Q: What cell volume has been measured for CrP2H15O14 (P-1, 64 atoms per cell, diffraction)?
A: 570.4 Å³, or 8.91 Å³ per atom.